At the DFT (r2SCAN) level, TlScCr2O8 (space group P-3m1) shows a V/N of 16.7 Å³/atom.
According to DFT (r2SCAN), tetragonal B<sub>2</sub>C<sub>2</sub>Sm (space group No. 127) has a V/N of 10.7 Å³/atom.
As measured, BaBiNa (P-62m) has a volume of 36.16 Å³/atom (diffraction). At the DFT (PBE) level, hexagonal BaBiNa (space group No. 186) shows a V/N of 37.2 Å³/atom.
According to DFT (r2SCAN), orthorhombic CsZnCl3 (space group Immm, orthorhombic) has a V/N of 32.3 Å³/atom.